First-principles data

C₄H₁₂Cl₄S₂Zr (space group Cc, #9) was studied in r²SCAN+rVV10, where its distance to the convex hull equals 10 meV atom⁻¹, its E_coh per atom equals 3.94 eV atom⁻¹ and its mass density equals 1.83 g/cm3.
Experimentally, unstrained CuAlS2 (I-42d) has a volume of 18.57 Å³/atom (diffraction). CuAlS₂ (space group P6₃/mmc, #194) (-1.2% uniaxial strain along [11-20]) was studied in MACE-MPA-0+D3(BJ) (machine-learned potential), where its atomic volume equals 17.9 Å3/atom.
In experiments on Bi2Se3 (R-3m), the Young's modulus is 58.6 GPa (thin film on sapphire, approximate value). rhombohedral Bi2Se3 (space group R-3m) was studied in MS2, where its G_iso equals 14.0 GPa, its isotropic Young's modulus equals 34.4 GPa, its isotropic Poisson ratio ν equals 0.229, its elastic stiffness constant C11 equals 73.9 GPa, its elastic stiffness constant C12 equals 20.8 GPa and its elastic stiffness constant C13 equals 9.6 GPa.
Within r2SCAN, RhP₃O₉ (space group Cc, #9) is found to have a formation energy per atom of -1.99 eV atom⁻¹.
Ca3Hf3WN8 (space group R-3m) was studied in r2SCAN (remark: has imaginary modes; without LO-TO splitting), where its top zone-centre optical mode equals 703 cm^-1.
C₁₂H₄₂Cl₁₄N₆Pb (space group P1̄, #2) was studied in r²SCAN+rVV10, where its mean atoms-in-molecules (AIM) charge on N equals -1.14 e, its mean atoms-in-molecules (AIM) charge on H equals 0.26 e, its mean atoms-in-molecules (AIM) charge on Pb equals 1.28 e, its mean atoms-in-molecules (AIM) charge on C equals 0.20 e and its mean atoms-in-molecules (AIM) charge on Cl equals -0.56 e.
SrCo2Ga (space group R-3m) was studied in r2SCAN, where its avg. Bader vol. (Sr) equals 21.9 Å3, its avg. Bader vol. (Co) equals 19.1 Å3 and its avg. Bader vol. (Ga) equals 21.2 Å3.
Within r2SCAN, the Mössbauer signal from 119Sn nuclei in Sc₈Ag₂Sn (space group C2/m, #12) is found to have a Sn Mössbauer isomer shift with respect to CaSnO₃ or SnO₂ of 1.66 mm/s, a Sn quadrupole splitting of -0.59 mm/s, an EFG tensor eigenvalue V_zz for Sn of 6.28 ×10²¹ V/m² and an EFG asymmetry parameter η at the Sn site of 0.91.
Within r2SCAN, CaMg₂In₂ (space group I4/mmm, #139) is found to have a real part of the relative permittivity at 633 nm of -13 and an imaginary part of the dielectric function at 633 nm of 17.
Within r2SCAN, W₂Ir₄CuNi (space group P4/nmm, #129) (+3% biaxial strain in the (001) plane) is found to have a perpendicular strain ε_⊥ along the (001) normal of -3.337 %.
Within r²SCAN+rVV10, C18H24N4O8S2 (space group P-1) is found to have a stiffness coefficient c24 of 4.3 GPa, a stiffness coefficient c25 of -3.2 GPa, a stiffness coefficient c26 of -0.9 GPa, a stiffness coefficient c34 of 2.4 GPa, a stiffness coefficient c35 of -6.3 GPa and a stiffness coefficient c36 of -7.2 GPa.
AlRuSbS₂ (space group Pca2₁, #29) was studied in HSE06, where its calculated band gap equals 1.74 eV.
Within r²SCAN with spin–orbit coupling, mobile holes (h⁺) in Zn₂Ge₂AsP₃ (space group C2, #5) is found to have a thermoelectric power at 600 K and a carrier density of 1e+18 cm⁻³ of 589 μV K⁻¹, a thermoelectric power at 600 K and a carrier density of 1e+19 cm⁻³ of 394 μV K⁻¹, a thermoelectric power at 600 K and a carrier density of 1e+20 cm⁻³ of 217 μV K⁻¹ and a thermoelectric power at 600 K and a carrier density of 1e+21 cm⁻³ of 81 μV K⁻¹.
La3RhPdPtSn3 (space group P-6) was studied in r2SCAN, where its wavelength of the dip in R(λ) equals 390 nm and its reflectance R(λ_dip) equals 43 %.
Sc₆MoO₁₂ (space group R3̄, #148) was studied in r2SCAN, where its elastic compliance sum S11 + S12 at 0 K equals 3.18 1/TPa, its 0 K compliance matrix element S13 equals -1.17 1/TPa and its 0 K compliance matrix element S33 equals 4.04 1/TPa.
Be_{B}–Va_{B} in c-BN was studied in HSE06 (remark: Be_B–v_B(-3) may not be converged; Be_B–v_B(-4) may not be converged; Be_B–v_B can rearrange into a lower defect), where its (−3/−4) level relative to the valence band maximum equals 4.75 eV and its (−3/−4) level's depth below the conduction band minimum equals 1.05 eV.
Within r2SCAN, LaNi (space group Cmcm, #63) is found to have an interband imaginary permittivity ε″ at 3 eV of 14 and an interband imaginary permittivity ε″ at 5 eV of 5.7.
Within r2SCAN, Cr23C6-type Co₂₀Al₃B₆ is found to have a fraction of the positive contribution to thermal expansion canceled by modes with negative Grüneisen parameters at room temperature (r2SCAN) of 0.00 % and an orientationally averaged coefficient of linear thermal expansion α_L at room temperature from fully quasiharmonic r²SCAN calculations of 13.2 ppm/°C.
Within r2SCAN, Y₇InS₅ (space group Cmcm, #63) is found to have a number of electrons outside the atoms per formula unit of 0.22.
Within r²SCAN with spin–orbit coupling, LiLa₂CuO₂S₂ (space group P4̄m2, #115) is found to have a valence-band spin splitting of 0.00 meV and a conduction band spin-splitting energy of 0.00 meV.
Within HSE06, ScMoN₃ (space group Ama2, #40) (remark: without LO-TO splitting) is found to have a top zone-centre optical mode of 959 cm^-1.
B_{C}–Va_{Si} in 4H-SiC (space group P6₃mc, #186) was studied in HSE06 (remark: B_C–v_Si(0) can rearrange into a lower defect; B_C–v_Si can rearrange into a lower defect; v_Si can rearrange into a lower defect), where its binding energy (energy cost of separating the pair) for (B_{C}-Va_{Si})× from B_{C}× + Va_{Si}× equals 1.91 eV.
Within HSE06 with spin–orbit coupling, holes in KZnB3O6 (space group P-1) is found to have a thermoelectric power at 600 K and a carrier density of 1e+18 cm⁻³ of 773 μV K⁻¹, a thermoelectric power at 600 K and a carrier density of 1e+19 cm⁻³ of 575 μV K⁻¹, a thermoelectric power at 600 K and a carrier density of 1e+20 cm⁻³ of 377 μV K⁻¹ and a thermoelectric power at 600 K and a carrier density of 1e+21 cm⁻³ of 182 μV K⁻¹.
Within r2SCAN, Pd₂Sn₄Sb (space group R3̄m, #166) is found to have an unscreened free-electron (Drude) plasma energy of 6.34 eV, a smallest principal value of unscreened ħω_p of 6.14 eV, a lowest plasmon energy of 13.39 eV, a −Re(ε)/Im(ε) at a wavelength of 633 nm of 0.84, an absorptance averaged over the solar spectrum in the opaque limit of 24 % and a visible light transmittance of a 10 nm film of 20 %.